Calculated properties

When L21 SnCo₂Ti is calculated with MACE-MPA-0 (machine-learned potential), the lowest optical phonon at the zone centre (negative if imaginary) is 165.6 cm⁻¹.
When orthorhombic NbCaO₃F (#33) is calculated with HSE06, the volume is 13.0 Å³/atom.
We ran r²SCAN+U on K2MoF6 (P-3m1) and found that its volume is 15.1 Å³/atom.
We ran r2SCAN on AgAl(SeO4)2 (C2/m) (remark: has imaginary modes; without LO-TO splitting) and found that its highest zone-center phonon is 971 cm-1.
We ran r2SCAN on rhombohedral InZn₂PdSc₄ (#166) and found that its states at the Fermi level per eV per atom of its element (Sc 3d) is 0.82, its states at the Fermi level per eV per atom of its element (Pd 4d) is 0.19, its states at the Fermi level per eV per atom of its element (Zn 3d) is 0.013, its states at the Fermi level per eV per atom of its element (In 5s) is 0.008 and its states at the Fermi level per eV per atom of its element (In 5p) is 0.23.
We ran r²SCAN + spin-orbit coupling on tetragonal BeCs₃F₅ (#140) and found that its r2SCAN gap with the coupling is 6.91 eV.
When tetragonal ordered TiCd₀.₇₅Hg₀.₂₅ (#139) is calculated with HSE06, the lowest optical phonon at the zone centre (negative if imaginary) is 75.04 cm⁻¹.
We ran r²SCAN+rVV10 on the 119Sn Mössbauer effect in hexagonal SnRbP (#186) and found that its isomer shift against CaSnO3 or SnO2 (Sn) is 2.30 mm/s, its quadrupole splitting (Sn) is 1.45 mm/s, its field gradient Vzz (Sn) is -17.5 ×10²¹ V/m² and its field gradient's asymmetry (Sn) is 0.00.
When tetragonal ordered CuGa₀.₅Al₀.₅Se₂ (#121) (at T = 600 K) is calculated with r2SCAN, the frequency below which heat is carried in 100 nm grains (50%) is 47 cm-1 and the frequency below which heat is carried in 100 nm grains (90%) is 98 cm-1.
When I4/mmm Ba4As2O(001) on R-3c InF3(10-14), fit 2 is calculated with r²SCAN+rVV10, the work of separation is 2.03 J/m², the shortest distance across is 2.46 Å and the interface dipole is -3.06 eV.
We ran r2SCAN on monoclinic CdLa₂B₁₀O₁₉ (#5) and found that its energy above hull is 0.0 meV/atom, its cohesive energy is 6.68 eV/atom and its density is 4.04 g/cm³.
We ran HSE06 on hexagonal FeHf₃Sc₂ (#194) and found that its density of states within about 0.4 eV of the Fermi level is 1.031 states/eV per atom.
When NiCuIn4 (P4/mmm) (on the lattice of NiAgIn4) is calculated with PBEsol+DMFT, the largest lasting moment of a d shell in the paramagnet is 0.049 μB, the largest instantaneous moment of a d shell is 0.955 μB and the mass enhancement of the quasiparticles is 1.100.
We ran PBEsol on the rhombohedral ordered PbSe₀.₅Te₀.₅(11-20) surface (#160) (film thickness 4.3 Å) and found that its surface ionization energy is 4.82 eV.
We ran r²SCAN+rVV10 with dielectric-dependent hybrid r²SCAN band edges on F-43m GaSb(110) on F-43m CdSe(110) (remark: this method missed its lab check) and found that its conduction offset (film less substrate) is 0.45 eV.
We ran r²SCAN+rVV10 on P6/mmm TaB2(10-11) on Fd-3m YNi2(111) and found that its work of separation is 3.33 J/m² and its shortest distance across is 2.01 Å.
When C11H14O3S2 (P21) is calculated with r²SCAN+rVV10, the electron mass (along b) is 4.0 m_e and the electron mass (at 9° from [10−1]) is 38 m_e.
We ran r2SCAN on trigonal Sc₂C (#164) (at T = 600 K) (remark: metallic, and in good metals electrons carry most of the heat; the lattice part leaves out scattering by electrons, so may be too high) and found that its lattice thermal conductivity (a) is 16 W/(m K), its lattice thermal conductivity (b) is 16 W/(m K) and its lattice thermal conductivity (c) is 5.6 W/(m K).
We ran r2SCAN on Pd4CuIn3 (P4/mmm) and found that its formation energy is -0.47 eV/atom.
We ran HSE06 on orthorhombic HfSiC₂ (#26) and found that its calculated smallest direct gap is 1.214 eV.
When trigonal K₃I₂Br (#164) is calculated with diffusion Monte Carlo on cohesion (with LDA's fixed nodes, against r²SCAN), the correction by diffusion Monte Carlo to the cohesive energy is 0.12 eV per atom.
When trigonal ScRbGeCl₆ (#149) is calculated with r²SCAN+rVV10, the quadrupole coupling size (Sc) is 0.853 MHz, the highest NQR line (Sc) is 0.183 MHz, the field gradient Vzz (Ge) is 0.25 ×10²¹ V/m², the field gradient's asymmetry (Ge) is 0.00, the quadrupole coupling size (Ge) is 1.17 MHz and the highest NQR line (Ge) is 0.196 MHz.
We ran optB88-vdW on AgSbO3 (C2/m) and found that its volume is 14.5 Å³/atom. Measurements on AgSbO3 (Fd-3m) find a volume of 13.44 Å³/atom (298 K, diffraction).
When orthorhombic VBaS₃ (#36) is calculated with r²SCAN shifted to the HSE06 gap, the refractive index at long wavelengths is 2.68, the electronic permittivity is 7.18, the refractive index at 589 nm is 3.25, the birefringence at long wavelengths is 0.248, the birefringence at 589 nm is 0.820 and the onset of direct absorption at 1 per μm is 1.96 eV.
When orthorhombic TaCsSeS₂ (#36) is calculated with r²SCAN+rVV10, the calculated band gap is 0.36 eV.
We ran r2SCAN on rhombohedral Re₄As₆Se₃ (#160) and found that its volume is 19.4 Å³/atom.
We ran r2SCAN on cubic Ni₁₆Nb₆Ge₇ (#225) and found that its mean Bader basin volume (Nb) is 14.8 Å³, its mean Bader basin volume (Ni) is 11.7 Å³ and its mean Bader basin volume (Ge) is 13.0 Å³.
We ran AMSET without the carriers' screening of phonons (r²SCAN's bands fitted to HSE06's, with spin-orbit coupling) on monoclinic ordered InSe₀.₇₅S₀.₂₅ (#8) (temperature: 600, bands: hse06, carriers: holes, doping: 19) and found that its rate at which polar phonons scatter holes in the pure crystal at 600 K is 124.2 per ps and its Seebeck coefficient with 10¹⁹ holes per cm³ at 600 K by AMSET is 336 μV/K.
We ran CHGNet 0.3.0 (machine-learned potential) on tetragonal Sc₂Ba₂O₅ (#123) (3 GPa) and found that its lowest optical phonon at the zone centre (negative if imaginary) is 76.93 cm⁻¹.
When orthorhombic NbCu₆O₈ (#22) is calculated with r²SCAN+U, the spin polarisation of current is -66 %.
When C10H8N2O (P-1) is calculated with r²SCAN+rVV10, the mean Bader basin volume (C) is 9.8 Å³, the mean Bader basin volume (H) is 6.0 Å³, the mean Bader basin volume (O) is 14.0 Å³ and the mean Bader basin volume (N) is 22.3 Å³.
We ran r²SCAN+U+rVV10 on trigonal MoNa₃Cl₆ (#163) and found that its formation energy is -1.78 eV/atom.